{"compound": "ZrCu2Zn", "space_group": "Fm-3m", "method": "DFT (PBEsol)", "lowest optical phonon at the zone centre (negative if imaginary) [cm⁻¹]": 136.9, "mean linear thermal expansion coefficient at 300 K [10⁻⁶/K]": 12.68, "mean Grüneisen parameter at 300 K": 1.902, "heat capacity at constant pressure at 300 K [J/(mol K)]": 98.16, "entropy at 298.15 K [J/(mol K)]": 143.68}
{"compound": "FeAs2", "space_group": "Pnnm", "system": "at 8 GPa", "method": "PET-OMAD-S (machine-learned potential)", "lowest optical phonon at the zone centre (negative if imaginary) [cm⁻¹]": 117.2, "mean linear thermal expansion coefficient at 300 K [10⁻⁶/K]": 8.390, "mean Grüneisen parameter at 300 K": 1.702, "heat capacity at constant pressure at 300 K [J/(mol K)]": 67.77, "entropy at 298.15 K [J/(mol K)]": 75.42, "expt.": "FeAs2 (Pnnm) at ambient pressure: heat capacity 17.8 cal/(mol K) (single crystal, 283 to 373 K, constant value given for the temperature range), standard entropy 80.1 J/(mol K) (298.15 K, evaluated compilation)"}
{"compound": "ZrTe2", "space_group": "P2_1/m", "method": "DFT (r2SCAN)", "lowest optical phonon at the zone centre (negative if imaginary) [cm⁻¹]": 66.78, "mean linear thermal expansion coefficient at 300 K [10⁻⁶/K]": 10.23, "mean Grüneisen parameter at 300 K": 1.117, "heat capacity at constant pressure at 300 K [J/(mol K)]": 73.38, "entropy at 298.15 K [J/(mol K)]": 124.47, "expt.": "ZrTe2 (P-3m1): heat capacity 74.1 J/(mol K) (298.15 K, low-temperature calorimetry), standard entropy 124.2 J/(mol K) (298.15 K, low-temperature calorimetry)"}
{"compound": "Ta2MoSi6", "space_group": "C222", "method": "PET-OMAD-S (machine-learned potential)", "lowest optical phonon at the zone centre (negative if imaginary) [cm⁻¹]": 129.3, "mean linear thermal expansion coefficient at 300 K [10⁻⁶/K]": 7.906, "mean Grüneisen parameter at 300 K": 1.680, "heat capacity at constant pressure at 300 K [J/(mol K)]": 197.91, "entropy at 298.15 K [J/(mol K)]": 207.63}
{"compound": "Hf2ZrAlC4", "space_group": "Pmmm", "method": "PET-OMAD-S (machine-learned potential)", "lowest optical phonon at the zone centre (negative if imaginary) [cm⁻¹]": 114.9, "mean linear thermal expansion coefficient at 300 K [10⁻⁶/K]": 7.657, "mean Grüneisen parameter at 300 K": 1.885, "heat capacity at constant pressure at 300 K [J/(mol K)]": 155.28, "entropy at 298.15 K [J/(mol K)]": 155.52}
{"compound": "Mg2SSe", "space_group": "R-3m", "method": "DFT (r2SCAN)", "lowest optical phonon at the zone centre (negative if imaginary) [cm⁻¹]": 137.5, "mean linear thermal expansion coefficient at 300 K [10⁻⁶/K]": 15.94, "thermal expansion coefficient across the c axis at 300 K [10⁻⁶/K]": 16.07, "thermal expansion coefficient along the c axis at 300 K [10⁻⁶/K]": 15.67, "mean Grüneisen parameter at 300 K": 1.738, "heat capacity at constant pressure at 300 K [J/(mol K)]": 94.44}
{"compound": "alpha-MgSO4", "system": "at 2.5 GPa", "method": "DFT (PBEsol)", "lowest optical phonon at the zone centre (negative if imaginary) [cm⁻¹]": 146.0, "mean linear thermal expansion coefficient at 300 K [10⁻⁶/K]": 10.89, "mean Grüneisen parameter at 300 K": 1.036, "heat capacity at constant pressure at 300 K [J/(mol K)]": 96.24, "entropy at 298.15 K [J/(mol K)]": 87.60, "expt.": "MgSO4 (Cmcm) at ambient pressure: linear thermal expansion coefficient 12.5 10⁻⁶/K (300 K, neutron powder diffraction); MgSO4 (orthorhombic) at ambient pressure: standard entropy 91.6 J/(mol K) (298 K); MgSO4 (phase not stated) at ambient pressure: heat capacity 23.06 cal/(mol K) (298 K)"}
{"compound": "half-Heusler LiAlSi", "method": "DFT (PBEsol)", "lowest optical phonon at the zone centre (negative if imaginary) [cm⁻¹]": 348.9, "mean linear thermal expansion coefficient at 300 K [10⁻⁶/K]": 11.59, "mean Grüneisen parameter at 300 K": 1.124, "heat capacity at constant pressure at 300 K [J/(mol K)]": 63.75, "entropy at 298.15 K [J/(mol K)]": 60.69}
{"compound": "W2IrRh", "space_group": "Cmmm", "method": "DFT (r2SCAN)", "lowest optical phonon at the zone centre (negative if imaginary) [cm⁻¹]": 78.92, "mean linear thermal expansion coefficient at 300 K [10⁻⁶/K]": 6.185, "mean Grüneisen parameter at 300 K": 2.331, "heat capacity at constant pressure at 300 K [J/(mol K)]": 97.76, "entropy at 298.15 K [J/(mol K)]": 138.44}
{"compound": "TiSi4C5", "space_group": "I-4", "method": "DFT (r2SCAN)", "lowest optical phonon at the zone centre (negative if imaginary) [cm⁻¹]": 297.8, "mean linear thermal expansion coefficient at 300 K [10⁻⁶/K]": 2.434, "mean Grüneisen parameter at 300 K": 0.701, "heat capacity at constant pressure at 300 K [J/(mol K)]": 144.9, "entropy at 298.15 K [J/(mol K)]": 97.38}
{"compound": "GeSi5", "space_group": "P2/m", "method": "DFT (PBEsol)", "lowest optical phonon at the zone centre (negative if imaginary) [cm⁻¹]": 89.77, "mean linear thermal expansion coefficient at 300 K [10⁻⁶/K]": 2.511, "mean Grüneisen parameter at 300 K": 0.405, "heat capacity at constant pressure at 300 K [J/(mol K)]": 123.12, "entropy at 298.15 K [J/(mol K)]": 131.88}
{"compound": "ullmannite-type IrBiTe", "method": "DFT (PBEsol)", "lowest optical phonon at the zone centre (negative if imaginary) [cm⁻¹]": 73.92, "mean linear thermal expansion coefficient at 300 K [10⁻⁶/K]": 7.162, "mean Grüneisen parameter at 300 K": 1.566, "heat capacity at constant pressure at 300 K [J/(mol K)]": 72.81, "entropy at 298.15 K [J/(mol K)]": 114.15}
{"compound": "InGa3Al2Sb6", "space_group": "Pmm2", "method": "DFT (PBEsol)", "lowest optical phonon at the zone centre (negative if imaginary) [cm⁻¹]": 33.88, "mean linear thermal expansion coefficient at 300 K [10⁻⁶/K]": 4.899, "mean Grüneisen parameter at 300 K": 0.569, "heat capacity at constant pressure at 300 K [J/(mol K)]": 283.1, "entropy at 298.15 K [J/(mol K)]": 459.6}
{"compound": "PbFCl-type LaSeF", "space_group": "P4/nmm", "method": "DFT (PBEsol)", "lowest optical phonon at the zone centre (negative if imaginary) [cm⁻¹]": 80.92, "mean linear thermal expansion coefficient at 300 K [10⁻⁶/K]": 13.93, "thermal expansion coefficient across the c axis at 300 K [10⁻⁶/K]": 14.47, "thermal expansion coefficient along the c axis at 300 K [10⁻⁶/K]": 12.83, "mean Grüneisen parameter at 300 K": 1.931, "heat capacity at constant pressure at 300 K [J/(mol K)]": 72.30}
{"compound": "CdAlSbS", "space_group": "R3m", "method": "DFT (PBEsol)", "lowest optical phonon at the zone centre (negative if imaginary) [cm⁻¹]": 46.56, "mean linear thermal expansion coefficient at 300 K [10⁻⁶/K]": 6.170, "mean Grüneisen parameter at 300 K": 0.716, "heat capacity at constant pressure at 300 K [J/(mol K)]": 91.96, "entropy at 298.15 K [J/(mol K)]": 138.60}
{"compound": "RhIn2", "space_group": "Fm-3m", "method": "PET-OMAD-S (machine-learned potential)", "lowest optical phonon at the zone centre (negative if imaginary) [cm⁻¹]": 143.3, "mean linear thermal expansion coefficient at 300 K [10⁻⁶/K]": 12.12, "mean Grüneisen parameter at 300 K": 1.895, "heat capacity at constant pressure at 300 K [J/(mol K)]": 74.01, "entropy at 298.15 K [J/(mol K)]": 122.37}
{"compound": "GaTaO4", "space_group": "Cmmm", "method": "DFT (r2SCAN)", "lowest optical phonon at the zone centre (negative if imaginary) [cm⁻¹]": 94.90, "mean linear thermal expansion coefficient at 300 K [10⁻⁶/K]": 5.241, "mean Grüneisen parameter at 300 K": 1.165, "heat capacity at constant pressure at 300 K [J/(mol K)]": 112.02, "entropy at 298.15 K [J/(mol K)]": 109.62}
{"compound": "MoAl", "space_group": "Cmmm", "method": "DFT (r2SCAN)", "lowest optical phonon at the zone centre (negative if imaginary) [cm⁻¹]": 99.54, "mean linear thermal expansion coefficient at 300 K [10⁻⁶/K]": 7.550, "mean Grüneisen parameter at 300 K": 1.742, "heat capacity at constant pressure at 300 K [J/(mol K)]": 45.72, "entropy at 298.15 K [J/(mol K)]": 51.20}
{"compound": "half-Heusler TiCoAs", "method": "PET-OMAD-S (machine-learned potential)", "lowest optical phonon at the zone centre (negative if imaginary) [cm⁻¹]": 244.3, "mean linear thermal expansion coefficient at 300 K [10⁻⁶/K]": 9.622, "mean Grüneisen parameter at 300 K": 1.674, "heat capacity at constant pressure at 300 K [J/(mol K)]": 68.52, "entropy at 298.15 K [J/(mol K)]": 76.11}
{"compound": "VPt", "space_group": "P4/mmm", "method": "DFT (PBEsol)", "lowest optical phonon at the zone centre (negative if imaginary) [cm⁻¹]": 175.5, "mean linear thermal expansion coefficient at 300 K [10⁻⁶/K]": 7.814, "thermal expansion coefficient across the c axis at 300 K [10⁻⁶/K]": 7.020, "thermal expansion coefficient along the c axis at 300 K [10⁻⁶/K]": 9.403, "mean Grüneisen parameter at 300 K": 2.214, "heat capacity at constant pressure at 300 K [J/(mol K)]": 48.40}
{"compound": "Ga2BP3", "space_group": "P3m1", "method": "PET-OMAD-S (machine-learned potential)", "lowest optical phonon at the zone centre (negative if imaginary) [cm⁻¹]": 73.38, "mean linear thermal expansion coefficient at 300 K [10⁻⁶/K]": 4.260, "thermal expansion coefficient across the c axis at 300 K [10⁻⁶/K]": 5.240, "thermal expansion coefficient along the c axis at 300 K [10⁻⁶/K]": 2.301, "mean Grüneisen parameter at 300 K": 0.629, "heat capacity at constant pressure at 300 K [J/(mol K)]": 122.16}
{"compound": "beta-SrCN2", "method": "DFT (r2SCAN)", "lowest optical phonon at the zone centre (negative if imaginary) [cm⁻¹]": 207.0, "mean linear thermal expansion coefficient at 300 K [10⁻⁶/K]": 7.526, "thermal expansion coefficient across the c axis at 300 K [10⁻⁶/K]": 12.62, "mean Grüneisen parameter at 300 K": 0.800, "heat capacity at constant pressure at 300 K [J/(mol K)]": 70.36, "entropy at 298.15 K [J/(mol K)]": 85.72}
{"compound": "ZrPtSi", "space_group": "Pnma", "method": "DFT (PBEsol)", "lowest optical phonon at the zone centre (negative if imaginary) [cm⁻¹]": 80.58, "mean linear thermal expansion coefficient at 300 K [10⁻⁶/K]": 7.507, "mean Grüneisen parameter at 300 K": 1.937, "heat capacity at constant pressure at 300 K [J/(mol K)]": 68.40, "entropy at 298.15 K [J/(mol K)]": 86.79}
{"compound": "RbAuS", "space_group": "Cmcm", "method": "PET-OMAD-S (machine-learned potential)", "lowest optical phonon at the zone centre (negative if imaginary) [cm⁻¹]": 28.52, "mean linear thermal expansion coefficient at 300 K [10⁻⁶/K]": 29.51, "mean Grüneisen parameter at 300 K": 0.932, "heat capacity at constant pressure at 300 K [J/(mol K)]": 72.90, "entropy at 298.15 K [J/(mol K)]": 142.11}